Formula; Space group; System; Functional; Remark; Valence band maximum below the vacuum level [eV]; observed
ordered In0.5Al0.5N; Pna21; (100) facet; r2SCAN meta-GGA; -; 5.38; -
AgPdGaO4; Imma; (110) surface, ending in half a plane of Ag over 2 O, from the bulk band edges; r2SCAN meta-GGA; -; 5.62; -
ordered Mg0.75Hg0.25Se; P-43m; (100) facet, terminated by Mg (out of MgHg) over 2 Se, from the bulk band edges; r2SCAN+rVV10; -; 5.86; -
anatase titanium dioxide; -; (101) facet, 7.0 Å thick; r2SCAN+D3(BJ)-ATM; -; 7.98; surface ionisation energy = 8.07 eV ((101) face, photoelectron spectroscopy)
barium magnesium fluoride; Cmc21; (110) facet, terminated by F over Ba, from the bulk band edges; r2SCAN meta-GGA; -; 7.47; -
hexagonal zinc telluride; P63mc; (11-20) facet; r2SCAN+rVV10; -; 5.43; ZnTe (phase not stated): surface ionisation energy = 5.76 eV (photothreshold)
TaVO4; C2/m; (001) facet, terminated by 2 O over VO, from the bulk band edges; r2SCAN+U; -; 5.25; -
ZrSn2S2Se4; Cm; two-dimensional crystal, 2-layer stack; HSE12s; doubtful; 6.68; -
YIrO4; P21/c; (10-1) facet, terminated by half a plane of O over half a plane of O and O, from the bulk band edges; HSE06 hybrid DFT; -; 6.15; -
CuGa3As2Te2; P-4m2; (114) facet, terminated by CuGa3As2Te2 over CuGa3As2Te2, from the bulk band edges; HSE06 hybrid DFT; -; 4.99; -
Cs3SmP2S8; P21/c; (101) facet, terminated by Cs (out of CsS) over half a plane of S, S, S (out of CsS), S (out of CsS), 2 P (out of CsP2S), CsS (out of CsP2S), Cs (out of CsS), Sm, 2 S, Cs (out of CsS), 2 S, half a plane of S, S, S (out of CsS) and 2 S, from the bulk band edges; HSE06 hybrid DFT; 4f levels left out; 5.10; -
NaAuS; C2/m; (110) surface; r2SCAN meta-GGA; -; 4.89; -